{"compound": "Al2 Fe3 Ge1", "space_group": "P-3m1, No. 164", "method": "PBEsol", "stiffness matrix element C44 [GPa]": 105.0, "Poisson's ratio (Voigt–Reuss–Hill average)": 0.257, "longitudinal sound speed in the polycrystalline material [km/s]": 7.118, "vt (polycrystal) [km/s]": 4.071, "θD from the mean sound velocity [K]": 598.7}
{"compound": "Al4 Cu1", "space_group": "R-3m, No. 166", "method": "SevenNet-l3i5 (machine-learned potential)", "stiffness matrix element C44 [GPa]": 29.72, "Poisson's ratio (Voigt–Reuss–Hill average)": 0.362, "longitudinal sound speed in the polycrystalline material [km/s]": 5.852, "vt (polycrystal) [km/s]": 2.721, "θD from the mean sound velocity [K]": 368.2}
{"compound": "As1 Bi1 Cs3 Na2 Rb1", "space_group": "P3m1, No. 156", "method": "MACE-MPA-0 (machine-learned potential)", "stiffness matrix element C44 [GPa]": 7.16, "Poisson's ratio (Voigt–Reuss–Hill average)": 0.259, "longitudinal sound speed in the polycrystalline material [km/s]": 2.180, "vt (polycrystal) [km/s]": 1.244, "θD from the mean sound velocity [K]": 115.4}
{"compound": "Mo5 N3 W1", "space_group": "P3m1, No. 156", "method": "MACE-MPA-0 (machine-learned potential)", "stiffness matrix element C44 [GPa]": 67.59, "Poisson's ratio (Voigt–Reuss–Hill average)": 0.390, "longitudinal sound speed in the polycrystalline material [km/s]": 6.274, "vt (polycrystal) [km/s]": 2.665, "θD from the mean sound velocity [K]": 393.2}
{"compound": "CaPd2PSb", "space_group": "I4mm", "method": "MACE-MPA-0 (machine-learned potential)", "stiffness matrix element C44 [GPa]": 13.49, "Poisson's ratio (Voigt–Reuss–Hill average)": 0.404, "longitudinal sound speed in the polycrystalline material [km/s]": 3.836, "vt (polycrystal) [km/s]": 1.542, "θD from the mean sound velocity [K]": 191.6}
{"compound": "RbBiSeTe", "space_group": "R3m", "method": "PET-MAD-S 1.6 (machine-learned potential)", "stiffness matrix element C44 [GPa]": 19.44, "Poisson's ratio (Voigt–Reuss–Hill average)": 0.271, "longitudinal sound speed in the polycrystalline material [km/s]": 2.941, "vt (polycrystal) [km/s]": 1.649, "θD from the mean sound velocity [K]": 165.8}
{"compound": "In1 Mg1 Zn1", "space_group": "F-43m, No. 216", "method": "LDA", "stiffness matrix element C44 [GPa]": 34.03, "Poisson's ratio (Voigt–Reuss–Hill average)": 0.277, "longitudinal sound speed in the polycrystalline material [km/s]": 4.223, "vt (polycrystal) [km/s]": 2.347, "θD from the mean sound velocity [K]": 284.5}
{"compound": "GaAl5P5N", "space_group": "P3m1", "method": "PET-OMat-S (machine-learned potential)", "stiffness matrix element C44 [GPa]": 40.16, "Poisson's ratio (Voigt–Reuss–Hill average)": 0.291, "empirical Vickers hardness estimate [GPa]": 6.397, "longitudinal sound speed in the polycrystalline material [km/s]": 7.303, "vt (polycrystal) [km/s]": 3.962, "θD from the mean sound velocity [K]": 491.9}
{"compound": "Ba4 Bi1 Br1 S1 Te1", "space_group": "I-4m2, No. 119", "method": "MACE-MPA-0 (machine-learned potential)", "stiffness matrix element C44 [GPa]": 12.35, "Poisson's ratio (Voigt–Reuss–Hill average)": 0.248, "longitudinal sound speed in the polycrystalline material [km/s]": 3.146, "vt (polycrystal) [km/s]": 1.820, "θD from the mean sound velocity [K]": 174.2}
{"compound": "Ag2 B1 Se4 Tl1", "space_group": "I-4, No. 82", "method": "MACE-MPA-0 (machine-learned potential)", "stiffness matrix element C44 [GPa]": 14.98, "Poisson's ratio (Voigt–Reuss–Hill average)": 0.388, "longitudinal sound speed in the polycrystalline material [km/s]": 3.230, "vt (polycrystal) [km/s]": 1.382, "θD from the mean sound velocity [K]": 159.7}
{"compound": "RhPb2", "space_group": "Fm-3m", "method": "r2SCAN", "stiffness matrix element C44 [GPa]": 18.80, "Poisson's ratio (Voigt–Reuss–Hill average)": 0.372, "longitudinal sound speed in the polycrystalline material [km/s]": 3.144, "vt (polycrystal) [km/s]": 1.421, "θD from the mean sound velocity [K]": 164.9}
{"compound": "CaCd2GeSi", "space_group": "I4mm", "method": "MACE-MPA-0 (machine-learned potential)", "stiffness matrix element C44 [GPa]": 2.14, "Poisson's ratio (Voigt–Reuss–Hill average)": 0.414}
{"compound": "C1 N4 Ti5", "space_group": "P-6m2, No. 187", "method": "MACE-MPA-0 (machine-learned potential)", "stiffness matrix element C44 [GPa]": 31.84, "Poisson's ratio (Voigt–Reuss–Hill average)": 0.343, "experimental value": "C1 N4 Ti5 (alloy, Fm-3m): Poisson's ratio 0.212 (298 K, sound velocity)"}
{"compound": "Co3Pd5", "space_group": "P4/mmm", "method": "EAM (force field)", "stiffness matrix element C44 [GPa]": 91.41, "Poisson's ratio (Voigt–Reuss–Hill average)": 0.358, "longitudinal sound speed in the polycrystalline material [km/s]": 5.075, "vt (polycrystal) [km/s]": 2.389, "θD from the mean sound velocity [K]": 335.6}
{"compound": "Co8 Nb3 Ti1", "space_group": "P3m1, No. 156", "method": "PET-OMat-S (machine-learned potential)", "stiffness matrix element C44 [GPa]": 69.11, "Poisson's ratio (Voigt–Reuss–Hill average)": 0.297, "longitudinal sound speed in the polycrystalline material [km/s]": 5.978, "vt (polycrystal) [km/s]": 3.215, "θD from the mean sound velocity [K]": 459.8}
{"compound": "Re3 Si1", "space_group": "Fm-3m, No. 225", "method": "LDA", "stiffness matrix element C44 [GPa]": 55.29, "Poisson's ratio (Voigt–Reuss–Hill average)": 0.430, "longitudinal sound speed in the polycrystalline material [km/s]": 4.827, "vt (polycrystal) [km/s]": 1.696, "θD from the mean sound velocity [K]": 239.7}
{"compound": "Mg1 Ti1 Zr2", "space_group": "P4/mmm, No. 123", "method": "MACE-MPA-0 (machine-learned potential)", "stiffness matrix element C44 [GPa]": 63.67, "Poisson's ratio (Voigt–Reuss–Hill average)": 0.302, "longitudinal sound speed in the polycrystalline material [km/s]": 4.988, "vt (polycrystal) [km/s]": 2.658, "θD from the mean sound velocity [K]": 317.9}
{"compound": "ordered MgGa₁.₅Al₀.₅O₄", "space_group": "R3m, No. 160", "method": "PET-OMAD-S (machine-learned potential)", "stiffness matrix element C44 [GPa]": 67.75, "Poisson's ratio (Voigt–Reuss–Hill average)": 0.307, "longitudinal sound speed in the polycrystalline material [km/s]": 7.583, "vt (polycrystal) [km/s]": 4.005, "θD from the mean sound velocity [K]": 615.7}
{"compound": "CaSbAsO6", "space_group": "P312", "method": "PET-OMAD-S+D3(BJ) (machine-learned potential)", "stiffness matrix element C44 [GPa]": 52.12, "Poisson's ratio (Voigt–Reuss–Hill average)": 0.276, "longitudinal sound speed in the polycrystalline material [km/s]": 6.305, "vt (polycrystal) [km/s]": 3.506, "θD from the mean sound velocity [K]": 503.7}
{"compound": "Ca1 Fe1 O6 Sb2", "space_group": "R3, No. 146", "method": "MACE-MPA-0 (machine-learned potential)", "stiffness matrix element C44 [GPa]": 43.47, "Poisson's ratio (Voigt–Reuss–Hill average)": 0.329, "longitudinal sound speed in the polycrystalline material [km/s]": 4.963, "vt (polycrystal) [km/s]": 2.507, "θD from the mean sound velocity [K]": 349.9}
{"compound": "Ge1 Zn1 Zr2", "space_group": "P4/mmm, No. 123", "method": "PBEsol", "stiffness matrix element C44 [GPa]": 64.84, "ħω_p (directional average) [eV]": 4.894, "free-carrier plasma energy in the ab plane [eV]": 5.519, "ħω_p,c [eV]": 3.305, "ρ × λ (directional average) [10⁻¹⁶ Ω m²]": 9.683, "(ρλ)_ab [10⁻¹⁶ Ω m²]": 7.539}
{"compound": "Ba2 Co1 O6 Sb1", "space_group": "Fm-3m, No. 225", "method": "PBEsol", "remark": "not the ground state", "stiffness matrix element C44 [GPa]": 95.75, "maximum local spin moment [μ_B]": 2.833, "Poisson's ratio (Voigt–Reuss–Hill average)": 0.341}
{"compound": "KTlBiH", "space_group": "P3m1", "system": "on the lattice of KInBiH", "method": "r2SCAN", "stiffness matrix element C44 [GPa]": 11.24, "Poisson's ratio (Voigt–Reuss–Hill average)": 0.274, "longitudinal sound speed in the polycrystalline material [km/s]": 2.349, "vt (polycrystal) [km/s]": 1.311, "θD from the mean sound velocity [K]": 141.0}
{"compound": "Al1 Ga4 In1 Sb6", "space_group": "P3m1, No. 156", "method": "SOGGA", "stiffness matrix element C44 [GPa]": 24.47, "Poisson's ratio (Voigt–Reuss–Hill average)": 0.277, "empirical Vickers hardness estimate [GPa]": 4.071, "longitudinal sound speed in the polycrystalline material [km/s]": 4.011, "vt (polycrystal) [km/s]": 2.229, "θD from the mean sound velocity [K]": 239.6}
{"compound": "Y4InS3", "space_group": "I4/mmm", "method": "PET-MAD-S 1.6 (machine-learned potential)", "stiffness matrix element C44 [GPa]": 8.72, "highest zone-center phonon frequency of the computed cell [cm-1]": 266.9, "Poisson's ratio (Voigt–Reuss–Hill average)": 0.334, "longitudinal sound speed in the polycrystalline material [km/s]": 4.474, "vt (polycrystal) [km/s]": 2.235, "θD from the mean sound velocity [K]": 259.8}
{"compound": "N3 Ta2 Ti1", "space_group": "P-62c, No. 190", "method": "PET-OMat-S (machine-learned potential)", "stiffness matrix element C44 [GPa]": 166.1, "Poisson's ratio (Voigt–Reuss–Hill average)": 0.251, "longitudinal sound speed in the polycrystalline material [km/s]": 6.610, "vt (polycrystal) [km/s]": 3.811, "θD from the mean sound velocity [K]": 563.4}
{"compound": "MgAg2ZrSe4", "space_group": "I-4", "method": "PET-OMat-S (machine-learned potential)", "stiffness matrix element C44 [GPa]": 13.05, "Poisson's ratio (Voigt–Reuss–Hill average)": 0.395, "longitudinal sound speed in the polycrystalline material [km/s]": 3.498, "vt (polycrystal) [km/s]": 1.455, "θD from the mean sound velocity [K]": 161.4}
{"compound": "PNbO4", "space_group": "I41/a", "method": "SevenNet-0 (machine-learned potential)", "stiffness matrix element C44 [GPa]": 60.70, "Poisson's ratio (Voigt–Reuss–Hill average)": 0.315, "longitudinal sound speed in the polycrystalline material [km/s]": 5.710, "vt (polycrystal) [km/s]": 2.966, "θD from the mean sound velocity [K]": 460.8}
{"compound": "Ag1 Au1 Ba1 Mg2", "space_group": "I4mm, No. 107", "method": "PET-OMat-S (machine-learned potential)", "stiffness matrix element C44 [GPa]": 18.64, "Poisson's ratio (Voigt–Reuss–Hill average)": 0.330, "longitudinal sound speed in the polycrystalline material [km/s]": 3.035, "vt (polycrystal) [km/s]": 1.529, "θD from the mean sound velocity [K]": 171.0}
{"compound": "Mn3 Sb8 Y5", "space_group": "R-3m, No. 166", "method": "MACE-MPA-0 (machine-learned potential)", "stiffness matrix element C44 [GPa]": 33.01, "Poisson's ratio (Voigt–Reuss–Hill average)": 0.274, "longitudinal sound speed in the polycrystalline material [km/s]": 3.567, "vt (polycrystal) [km/s]": 1.990, "θD from the mean sound velocity [K]": 218.7}
{"compound": "In4Te2SeS", "space_group": "R3m", "method": "PET-OMAD-S+D3(BJ) (machine-learned potential)", "stiffness matrix element C44 [GPa]": 14.89, "Poisson's ratio (Voigt–Reuss–Hill average)": 0.290}
{"compound": "Ge1 Ni1 Y1", "space_group": "P4/nmm, No. 129", "method": "MACE-MPA-0 (machine-learned potential)", "stiffness matrix element C44 [GPa]": 48.35, "Poisson's ratio (Voigt–Reuss–Hill average)": 0.284, "longitudinal sound speed in the polycrystalline material [km/s]": 4.866, "vt (polycrystal) [km/s]": 2.671, "θD from the mean sound velocity [K]": 334.5}